{"formula": "Ba4Bi2O", "sg": "I4mm", "xc": "r²SCAN+rVV10 and r²SCAN", "frequency of the most intense Raman mode [1/cm]": 74, "area % of the strongest Raman peak": 24, "Raman scattering efficiency S of the strongest mode [×10⁻⁹ per cm per sr]": 1100, "differential Raman cross section per unit volume summed over all lines [×10⁻⁹ per cm per sr]": 4600, "mean ε∞": 8.84}
{"formula": "PdIn6Sn2", "sg": "Amm2", "xc": "DFT-r2SCAN", "free-carrier plasma frequency [eV]": 5.64, "rms band velocity at the Fermi level [×10⁵ m/s]": 8.34, "ρλ [×10⁻¹⁶ Ω m²]": 13.8, "smallest principal plasma frequency [eV]": 4.89, "largest principal value of ωp [eV]": 6.40, "ρ0λ along the best axis [×10⁻¹⁶ Ω m²]": 11.4}
{"formula": "Pt2IrTe6", "sg": "C2/m", "xc": "r²SCAN+rVV10", "mean imaginary part of the interband dielectric function from 800 to 2500 nm": 18}
{"formula": "Ba3W2O9", "sg": "R-3m", "case": "holes", "xc": "HSE06 with spin–orbit coupling", "maximum power factor per unit relaxation time (PF/τ) at 300 K [×10¹⁰ W/(m K² s)]": 22, "maximum power factor per unit relaxation time (PF/τ) at 600 K [×10¹⁰ W/(m K² s)]": 32, "maximum power factor per unit relaxation time (PF/τ) at 900 K [×10¹⁰ W/(m K² s)]": 36}
{"formula": "amorphous Ta90Si10 oxide", "xc": "r²SCAN+rVV10", "remark": "a learned potential made the glass", "Cahill-Pohl minimum thermal conductivity at 300 K [W/(m·K)]": 0.75, "Cahill minimum lattice thermal conductivity κ_min at high temperature [W/(m·K)]": 0.81, "longitudinal acoustic (LA) sound velocity vLA [km/s]": 3.99, "transverse sound velocity [km/s]": 2.28}
{"formula": "Na5Mg2Tl4", "sg": "P2/m", "xc": "DFT-r2SCAN", "reflectance (λ = 450 nm) [%]": 66, "reflectance (λ = 550 nm) [%]": 63, "reflectance (λ = 633 nm) [%]": 72, "reflectance (λ = 650 nm) [%]": 73}
{"formula": "HgTe", "sg": "F-43m", "case": "under uniaxial strain of +2% in the [111] direction", "xc": "Stillinger-Weber (force field)", "remark": "without LO-TO splitting", "highest Γ-point phonon frequency [1/cm]": 170, "measured": "HgTe (zinc blende, F-43m): highest zone-centre phonon = 116 cm⁻¹ (film, 1.5 K, resonant Raman scattering)"}
{"formula": "ScAgCr2O8", "sg": "I-4m2", "case": "at 8 gigapascals", "xc": "mBJ", "hole effective mass mh* harmonically averaged over directions [mₑ]": 2.131}
{"formula": "rutile FeF2", "xc": "RPBE", "formation energy per atom [eV/atom]": -1.9, "measured": "formation enthalpy = -703 kJ/mol (298 K)"}
{"formula": "Al3P2Bi", "sg": "P-4m2", "xc": "DFT-HSE06", "mean atomic volume [Å³ per atom]": 24}
{"formula": "C15H11NO3", "sg": "P-1", "xc": "r²SCAN+rVV10", "electron effective mass at 11° from the normal to the ab plane [mₑ]": 2.5, "electron effective mass at 14° from [110] [mₑ]": 13, "electron effective mass at 14° from [1−10] [mₑ]": 36}
{"formula": "La2Pt4Al3Ge", "sg": "P-4m2", "xc": "DFT-r2SCAN", "width of the photon-energy range with hyperbolic dispersion [eV]": 0.00, "mean imaginary part of the interband dielectric function from 800 to 2500 nm": 39}
{"formula": "Sc11Al2Ge8", "sg": "I4/mmm", "xc": "DFT-r2SCAN", "average partial charge on scandium by Bader partitioning [e]": 1.48, "average partial charge on aluminum by Bader partitioning [e]": -0.44, "average partial charge on germanium by Bader partitioning [e]": -1.93}
{"formula": "LiMnPaS4", "sg": "Imma", "xc": "DFT-r2SCAN", "computed energy gap [eV]": 0.9}
{"formula": "NbW4Cr", "sg": "P4/mmm", "xc": "DFT-r2SCAN", "computed energy gap [eV]": 0.0}
{"formula": "Sr2Cu2Au", "sg": "C2/m", "xc": "DFT-r2SCAN", "bare Drude plasma energy [eV]": 3.48, "lowest bare plasma energy over all polarisations [eV]": 3.20, "energy of the lowest-lying plasmon [eV]": 6.36, "negative of the ratio of the real to the imaginary part of the permittivity at 633 nm": 0.50, "solar-weighted absorptance of an optically thick sample [%]": 40, "T_lum (film thickness 10 nm) [%]": 41}
{"formula": "Cs2BaCdI6", "sg": "Fm-3m", "xc": "r²SCAN+rVV10 shifted to the HSE06 gap", "threshold energy for direct absorption of 10 per micrometer [eV]": 4.09, "absorption coefficient at 589 nm from direct transitions [per μm]": 0.00, "photovoltaic efficiency limit of a 0.5 μm film from direct optical transitions [%]": 0.2}
{"formula": "Ca5Pd6Si6", "sg": "Im-3m", "xc": "DFT-r2SCAN", "remark": "metallic, and in good metals electrons carry most of the heat", "B/G ratio": 1.69, "longitudinal speed of sound [km/s]": 5.50, "transverse sound velocity [km/s]": 3.16, "average speed of sound [km/s]": 3.51, "Debye temperature TD [K]": 390, "κph,min [W/(m·K)]": 0.92}
{"formula": "As2O5", "sg": "C2/c", "xc": "diffusion Monte Carlo on cohesion (with LDA's fixed nodes)", "E_coh (DMC) [eV/atom]": 4.04, "measured": "As2O5 (P212121): cohesive energy = 4.32 eV per atom"}
{"formula": "RbCeNiF6", "sg": "P-31c", "xc": "r²SCAN+U", "absolute value of eQV_zz/h at the nickel nucleus [MHz]": 0.649, "position of the highest-frequency peak in the nickel NQR spectrum [MHz]": 0.325, "EFG Vzz (F) [×10²¹ V/m²]": 5.00, "fluorine electric field gradient (EFG) asymmetry parameter": 0.32}
{"formula": "CsRbNpO4", "sg": "I4mm", "xc": "DFT-r2SCAN", "n-type DOS effective mass [mₑ]": 7.1, "effective conduction band density of states (300 K) [per cm³]": 4.8e+20, "ΔE to next CB (same spin) [eV]": 0.00, "effective hole mass for density of states calculations [mₑ]": 41, "VB effective density of states at 300 K [per cm³]": 6.7e+21, "splitting between the top valence band and the next same-spin band [eV]": 0.35}
{"formula": "SrAgScSe3", "sg": "C2/m", "xc": "DFT-r2SCAN", "electron effective mass [mₑ]": 0.58}
{"formula": "LaPd4Bi4", "sg": "I4/m", "xc": "r²SCAN+rVV10", "reflectance (λ = 450 nm) [%]": 49, "reflectance (λ = 550 nm) [%]": 50, "reflectance (λ = 633 nm) [%]": 53, "reflectance (λ = 650 nm) [%]": 53}
{"formula": "perovskite YTiO3", "sg": "Pnma", "case": "Gd substituting for Y, 1 in 8", "xc": "PBEsol+DMFT", "largest persistent d-electron local moment in the paramagnet [Bohr magnetons]": 0.787, "largest instantaneous d-shell magnetic moment [Bohr magnetons]": 1.346}
{"formula": "C6H13Cl2NO2PtS", "sg": "P-1", "xc": "r²SCAN+rVV10", "hole effective mass at 10° from [110] [mₑ]": 6.8, "hole effective mass at 19° from [1−10] [mₑ]": 12, "m* of holes at 16° from the normal to (001) [mₑ]": 32}
{"formula": "Ti2O2F3", "sg": "Cc", "xc": "r²SCAN+U", "elastic constant C11 [GPa]": 236, "elastic constant C12 [GPa]": 68.8, "elastic constant C13 [GPa]": 51.2, "elastic constant C22 [GPa]": 167, "elastic constant C23 [GPa]": 85.0, "elastic constant C33 [GPa]": 173}
{"formula": "CaNiAg", "sg": "Imma", "xc": "DFT-r2SCAN", "color coordinate L*": 82, "color coordinate a*": -1, "yellowness (b*)": -1, "C*": 1}
{"formula": "HfZr2Ru5Si2", "sg": "P4/mbm", "xc": "DFT-r2SCAN", "number of electrons in occupied 5d states per Hf atom": 2.8, "hafnium 5d band centre (filled states only, Fermi level at zero) [eV]": -2.63, "number of electrons in occupied 4d states per Zr atom": 2.8, "zirconium 4d band centre (filled states only, Fermi level at zero) [eV]": -2.62, "number of electrons in occupied 4d states per Ru atom": 7.4, "ruthenium 4d band centre (filled states only, Fermi level at zero) [eV]": -2.78}
{"formula": "AlCrS3", "sg": "Cmc21", "case": "at a temperature of 300 K", "xc": "r²SCAN+rVV10", "κL along a in a single 100 nm grain [W/(m·K)]": 20, "κL along b in a single 100 nm grain [W/(m·K)]": 0.74, "c-axis lattice thermal conductivity of a single 100 nm grain [W/(m·K)]": 12}
{"formula": "Rb2NiAuO4", "sg": "Cm", "xc": "r²SCAN+U", "E above hull [meV atom⁻¹]": 7, "ρ [g/cc]": 4.93, "E_form (SOC) [eV/atom]": -1.103}
{"formula": "Ca2MnIr4Ge3", "sg": "P-4m2", "xc": "DFT-r2SCAN", "highest spin moment in any atom-centred sphere [Bohr magnetons]": 3.64}
{"formula": "CuNi2IO6", "sg": "R3", "xc": "DFT-HSE06", "largest local spin magnetic moment μ_spin [Bohr magnetons]": 1.750}